| Crystal | Space group | Case | expt. | Theory | Remark | Result |
|---|---|---|---|---|---|---|
| K5NpO4(O2)2 | I-4 | - | - | r²SCAN | - | calculated E_g 1.4 eV |
| Cs2CoCl4F2 | I4/mmm | - | - | r²SCAN | doubtful: the run may have ended in a false, metastable or unconverged electronic or spin state | formation energy per atom -1.8 eV atom⁻¹ |
| Pb3Nb2O8 | R-3m | - | - | HSE06+BSE | - | binding energy E_b of the lowest-energy direct exciton 0.442 eV; BSE refractive index at 589 nm 2.446 |
| Cs₂AuH₅ | I4mm | -1% biaxial strain in the (001) plane | - | optB88-vdW | - | average electron effective mass 0.69 mₑ |
| Na₂Cr₂TaSe₆ | C2/m | - | - | r²SCAN | - | main component V_zz of the EFG tensor at Na -0.33 ×10²¹ V/m²; η_Q(Na) 0.07; absolute value of eQV_zz/h at the sodium nucleus 0.823 MHz; Na NQR frequency ν_NQR (highest line) 0.412 MHz; main component V_zz of the EFG tensor at Cr 1.12 ×10²¹ V/m²; η_Q(Cr) 0.88 |
| Ba₂AgAl₃Ge₄ | P4̄m2 | - | - | r²SCAN | - | L* 77; a* (CIELAB colour) 0.00; CIELAB b* (+ yellow, − blue) -1; chroma in the CIE L*a*b* colour space 1 |
| akimotoite (magnesium metasilicate) | - | - | shear modulus 132 GPa (single crystal, Brillouin spectroscopy at room conditions), Poisson's ratio 0.24 (akimotoite), C11 457 GPa (single crystal, Brillouin spectroscopy at room conditions), C12 168 GPa (ilmenite structure, 298 K), C13 78 GPa (single crystal, Brillouin spectroscopy at room conditions); MgSiO3 (phase not stated): Young's modulus 90 GPa (ceramic) | SCAN | - | shear modulus of a randomly oriented polycrystal 138 GPa; tensile modulus (isotropic) 341 GPa; polycrystalline Poisson's ratio ν 0.237; second-order elastic constant C11 472 GPa; second-order elastic constant C12 154 GPa; second-order elastic constant C13 83.8 GPa |
| Mn₂GaGe | I4mm | - | - | r²SCAN | - | average QTAIM atomic volume of Mn 12.9 Å^3; average QTAIM atomic volume of Ga 17.4 Å^3; average QTAIM atomic volume of Ge 19.4 Å^3 |